Computed values

crystal  symmetry  case  theory  remark  result  observed
AgAu  Pmma  -  r2SCAN meta-GGA  -  mass density 14.51 g/cm^3; average nearest-neighbor distance 2.871 Å; a-axis lattice constant 4.804 Å; unit-cell edge length b 2.871 Å; cell parameter along the c axis 5.060 Å; average distance from the Ag site to its 12 nearest neighbors 2.911 Å  -
orthorhombic Ca$_{2}$Ge  -  Li$_\text{Ca}$ defect, Wyckoff position 4c at (0.15, 0.25, 0.58)  r2SCAN with HSE06 band edges  -  acceptor ionization energy (0/−) 0.01 eV; E$_{CBM}$ - E(0/−) 0.73 eV  -
SnSc$_{2}$YN  P4/mmm, no. 123  -  r2SCAN meta-GGA  -  optical reflectivity R at 450 nm 39 %; optical reflectivity R at 550 nm 32 %; optical reflectivity R at 633 nm 38 %; optical reflectivity R at 650 nm 42 %  -
HgMg$_{2}$Te$_{3}$  Cc, no. 9  -  DD-r2SCANH with spin-orbit coupling  -  theoretical bandgap energy 2.15 eV  -
ZnPbMgSe$_{3}$  P3m1, no. 156  -  r2SCAN meta-GGA  -  mass density 6.513 g/cm^3; average nearest-neighbor distance 2.771 Å; a-axis lattice constant 3.970 Å; cell parameter along the c axis 9.973 Å; average distance from the Pb site to its 6 nearest neighbors 3.045 Å  -
SrFeIrO5  P-1  -  r2SCAN+U  -  V/N 13.1 Å^3/atom  -
orthorhombic AuSn$_{4}$(010)/orthorhombic FeSe$_{2}$(010)  -  -  r2SCAN+rVV10  -  minimum distance across the interface d$_{min}$ 2.54 Å; interfacial dipole energy -0.53 eV  -
Sr2RhO4  I4/mmm  -  r2SCAN meta-GGA  metallic, and in good metals electrons carry most of the heat  Pugh ratio (K/G) 2.03; longitudinal wave speed c$_{L}$ 6.27 km/s; transverse sound velocity 3.42 km/s; Debye-averaged speed of sound 3.81 km/s; Debye temperature θ$_{D}$ 475 K; minimum lattice thermal conductivity κ$_{min}$ 1.3 W/m-K  Sr2RhO4 (I41/acd): Debye temperature = 440 K (roughly, from the low-temperature heat capacity, on a single crystal)
ordered CdTe$_{0.75}$S$_{0.25}$  Pmm2, no. 25  -  r2SCAN+rVV10 and r2SCAN  -  stiffness coefficient c$_{11}$ 70.4 GPa; stiffness coefficient c$_{12}$ 28.6 GPa; stiffness coefficient c$_{13}$ 40.8 GPa; stiffness coefficient c$_{22}$ 71.9 GPa; stiffness coefficient c$_{23}$ 41.1 GPa; stiffness coefficient c$_{33}$ 55.6 GPa  -
V$_{4}$Nb$_{2}$C$_{3}$S$_{3}$  C2/c, no. 15  -  r2SCAN meta-GGA  -  ΔH$_{f}$ -0.87 eV atom⁻¹  -
Zn$_{4}$MnHf  F$\bar{4}$3m, no. 216  -  r2SCAN meta-GGA  -  optical reflectivity R at 450 nm 49 %; optical reflectivity R at 550 nm 53 %; optical reflectivity R at 633 nm 59 %; optical reflectivity R at 650 nm 59 %  -
CaCl2-type PtO$_{2}$  -  -  r2SCAN meta-GGA  -  ΔH$_{f}$ -0.62 eV atom⁻¹  PtO2 (phase not stated): formation enthalpy = -134 kJ/mol, or -0.464 eV/atom (298 K)